Simulation summary

Formula	Space group	Theory	Result	measured
Lu2O2S	P-3m1, #164	DFT-r2SCAN	D_calc 8.952 g/cm³; ⟨dNN⟩ 2.331 angstrom; unit cell dimension a 3.700 angstrom; c 6.479 angstrom; average of the 6 shortest interatomic distances from the S site 2.815 angstrom	density 8.9 g/cm³, a = 3.69, c = 6.47 Å (hexagonal)
Sr2Ta2O7	C2/m, #12	DFT-r2SCAN	D_calc 5.50 g/cm³; signed distance to the hull of all other phases (positive above) 109 meV per atom; cohesion energy 6.80 eV per atom	-
Nb2O5	C2, #5	DFT-r2SCAN	D_calc 5.55 g/cm³; signed distance to the hull of all other phases (positive above) 354 meV per atom; cohesion energy 6.40 eV per atom	Nb2O5 (phase not stated): density 4.47 g/cm³ (given as specific gravity), cohesive energy 6.79 eV per atom
TlSbF6	R-3, #148	DFT-PBEsol	D_calc 5.624 g/cm³; ⟨dNN⟩ 2.042 angstrom; unit cell dimension a 7.660 angstrom; c 7.672 angstrom; average of the 6 shortest interatomic distances from the Sb site 1.912 angstrom	a = 7.67 Å (powder X-ray diffraction)